Computed values

## Sc6CrTe2 [P-62m]
r2SCAN results
d ln μ/d ln V of the magnetic moment μ: 1.16
K: 65.7 GPa

## GaMnRu2 [P4/mmm, No. 123]
r2SCAN results
interband ε_2 at 0.5 eV: 53
interband ε_2 at 0.75 eV: 34
interband ε_2 at 1 eV: 31
interband ε_2 at 1.25 eV: 36
interband ε_2 at 1.5 eV: 29
interband ε_2 at 2 eV: 18

## Cr5Ga2Ti [P-4m2, No. 115]
r2SCAN results
total magnetic moment per atom: 0.1 μB per atom

## P4Sn [P21/c, No. 14], conduction electrons
r2SCAN with spin–orbit coupling results
remark: The undoped crystal's own electrons and holes change the coefficient by 10 μV/K or more up to 10²¹ per cm³ at 300 K, up to 10²¹ at 600 K and up to 10²¹ at 900 K, and the second set's often at heavier doping and lower temperature too. Those values hang on the overlap, and on giving electrons and holes the same relaxation time. r2SCAN can close a real gap. HSE06 gives these bands no gap
maximum power factor per unit relaxation time (PF/τ) at 300 K: 13 ×10¹⁰ W/(m K² s)
maximum power factor per unit relaxation time (PF/τ) at 600 K: 25 ×10¹⁰ W/(m K² s)
maximum power factor per unit relaxation time (PF/τ) at 900 K: 23 ×10¹⁰ W/(m K² s)

## Pt3Co on a-Al2O3
r2SCAN results
remark: a learned potential made the glass; this method failed a lab check: effective work function on HfO₂
effective workfunction Φ_eff: 5.105 eV

## AgBiP2S6 [P-1, No. 2], after r2SCAN+rVV10 structural relaxation
HSE06 results
remark: it relaxed far from the starting structure
calculated E_g (direct): 2.13 eV
expt.: band gap = 1.7 eV (powder, 295 K, diffuse reflectance)

## BaMg9Rh2 [I41/amd, No. 141]
r2SCAN results
principal component of the electric field gradient at the barium site: -1.57 ×10²¹ V/m²
Ba-site field-gradient asymmetry parameter: 0.00
magnitude of the Ba quadrupole coupling constant: 8.94 MHz
maximum barium nuclear quadrupole resonance (NQR) frequency: 4.47 MHz
principal component of the electric field gradient at the rhodium site: -3.52 ×10²¹ V/m²
Rh-site field-gradient asymmetry parameter: 0.51

## RuTa5 [Cmmm, No. 65]
r2SCAN results
D(E) averaged from about 0.2 eV below to about 0.2 eV above E_F: 0.772 states/eV per atom

## LaRu2GeC [Cmcm]
r2SCAN results
lightness in the CIE L*a*b* color space: 74
color coordinate a*: 2
b*: -1
CIELAB chroma C*: 3

## Cd2ZnTe2Se [P3m1]
r2SCAN+rVV10 results
shear modulus G: 16 GPa
elastic modulus (E): 44 GPa

## BaMoO3 [C2221, No. 20]
r2SCAN+U shifted to the HSE06 gap results
refractive index along the a axis at 589 nm: 2.25
refractive index along the b axis at 589 nm: 2.21
n (E ∥ c, λ = 589 nm): 2.72

## NiFe2I6Br2 [P-3]
r2SCAN+U+rVV10 results
d_NN(Fe–Br): 2.29 Å
d_NN(Fe–I): 2.59 Å
d_NN(Ni–I): 2.77 Å

## Sc2AuSn [I4/mmm]
r2SCAN results
calculated energy band gap: 0.0 eV

## AgGaSe4Si [I-4, No. 82], V(Ag) defect, in the growth environment that most promotes this defect
r2SCAN+rVV10 with HSE06 band edges results
formation energy (charge +1, Fermi level at VBM): 1.06 eV
formation energy (charge 0, Fermi level at VBM): 0.95 eV
formation energy (charge -1, Fermi level at VBM): 1.09 eV

## Cu2GaSe2S [Cc], (010) surface, ending in CuSe over CuSe
r2SCAN results
workfunction: 5.6 eV

## Au5Ge2Sb2 [C2/m]
r2SCAN results
hyperbolic window width: 0.00 eV
⟨ε_2^inter⟩ (800–2500 nm): 50

## Ce2Sn5 [Cmmm, No. 65]
r2SCAN results
maximum spin moment within an atomic sphere: 0.99 μ_B

## GeLaPd2 [Pnma, No. 62]
r2SCAN results
partial DOS of La 5d states at E_F per eV and La atom: 0.51
partial DOS of La 4f states at E_F per eV and La atom: 0.057
partial DOS of Pd 4d states at E_F per eV and Pd atom: 0.19
partial DOS of Ge 4s states at E_F per eV and Ge atom: 0.020
partial DOS of Ge 4p states at E_F per eV and Ge atom: 0.45

## CoPtRuW [Pmmm, No. 47]
HSE06 results
heat of formation: -0.2 eV atom⁻¹

## lanthanum orthovanadate [P4/nbm, No. 125], (100) surface plane, 11.5 Å slab
PBEsol results
conduction band minimum below the vacuum level: 4.2 eV

## Cd3SeTe3Zn [Pmm2, No. 25], Ga(Cd) defect (next to 1 Se and 3 Te), substituted fraction x = 1/12
r2SCAN results
calculated widest band gap in the vicinity of the Fermi level: 0.842 eV
calculated HOMO-LUMO gap: 0.000 eV

## Ba5TeS4 [R-3m]
HSE06 results
calculated energy band gap: 2.2 eV

## Cd4Mg2S2Se3Te [Cm, No. 8]
PET-OMAD-S (machine-learned potential) results
K_0: 50 GPa

## AgRuScZr [P4mm, No. 99]
r2SCAN results
DOS(E_F): 0.85 per eV per atom

## B6CrMn2 [Immm, No. 71]
r2SCAN results
free-carrier plasma frequency: 1.80 eV
rms Fermi velocity ⟨v_F²⟩^(1/2): 3.03 ×10⁵ m/s
product of resistivity and mean free path: 51.4 ×10⁻¹⁶ Ω m²
minimum plasma frequency: 1.47 eV
Drude plasma energy (maximum over directions): 2.15 eV
product of resistivity and electron mean free path along the most favourable axis: 37.7 ×10⁻¹⁶ Ω m²

## V2FeNiIr2Al2 [P-4m2]
r2SCAN results
d ln μ/d ln V of the magnetic moment μ: 1.58
K: 215 GPa

## carborundum [P63mc, No. 186], P(C) defect, Wyckoff position 2a at (0, 0, 0.3), chemical potentials most favourable to the defect
r2SCAN with HSE06 band edges results
remark: further charges may be stable
formation energy (charge +1, Fermi level at VBM): -0.07 eV
formation energy (charge 0, Fermi level at VBM): 2.73 eV

## Au2Ba8NiPd [P2/m, No. 10], (010) surface plane, terminated by a half layer of Ba2Pd, with Ba2Au beneath
r2SCAN results
isotropic surface stress f (tensile positive): 0.2 N/m

## Ca2YS3 [Immm]
r2SCAN results
number of 4d electrons per yttrium atom in filled states: 2.1
number of 3p electrons per sulfur atom in filled states: 5.1
sulfur 3p band centre (filled states only, Fermi level at zero): -4.94 eV

## HfPt10Ta [C2/m, No. 12], -2% (001) biaxial strain
HSE06 results
D(E) averaged from about 0.4 eV below to about 0.4 eV above E_F: 0.542 states/eV per atom
direction-averaged in-plane stress σ_ip (positive for tension): -5.801 GPa

## lambda-manganese(IV) oxide
HSE06 results
volume per atom: 11 Å^3/atom
expt.: MnO2 (P42/mnm): volume = 9.21 Å³/atom (diffraction)

## BiFeO4 [Cmmm, No. 65]
r2SCAN+U results
total magnetic moment per atom: 0.0 μB per atom